Calculated properties

Task: estimate the DFT (r2SCAN) result for hexagonal LiPt (P-6m2).
Answer: bulk modulus K 126 GPa

Q: What does PET-OMAD-S (machine-learned potential) give for orthorhombic YZrB4 (Pmmm)?
A: The bulk modulus K is 192 GPa.

Task: estimate the DFT-PBEsol result for zinc-blende BeTe (biaxial ε_∥ = +0.8%, (001) plane).
Answer: bulk modulus K 59 GPa
In experiments on unstrained BeTe (zinc blende (B3), F-43m), the bulk modulus is 66.8 GPa (powder, 300 K).

Q: What does PET-OMat-S (machine-learned potential) give for LaYRh2As2 (Pmm2) (2 + 2 superlattice)?
A: The bulk modulus K is 107 GPa.

Q: What does DFT-PBE give for NdMg3 (P63/mmc)?
A: The bulk modulus K is 38 GPa.

Task: estimate the DFT-PBEsol result for tetragonal LuCu2Si2 (I4/mmm).
Answer: bulk modulus K 131 GPa

Task: estimate the PET-OMat-S (machine-learned potential) result for cubic ordered Ta0.5Nb0.5Mo (Fm-3m).
Answer: bulk modulus K 217 GPa

Task: estimate the DFT-PBE result for trigonal Li2BO (P-3m1).
Answer: bulk modulus K 112 GPa

Task: estimate the PET-OMAD-S (machine-learned potential) result for Nowotny–Juza LiZnN.
Answer: bulk modulus K 123 GPa

Task: estimate the DFT-PBEsol result for D019 Ti3Ga (P6_3/mmc).
Answer: bulk modulus K 127 GPa

Q: What does DFT (r2SCAN) give for tetragonal YIn (P4/mmm) (NM calculation)?
A: The bulk modulus K is 62 GPa.

Task: estimate the DFT (r2SCAN) result for hexagonal RhSe (P6_3/mmc).
Answer: bulk modulus K 151 GPa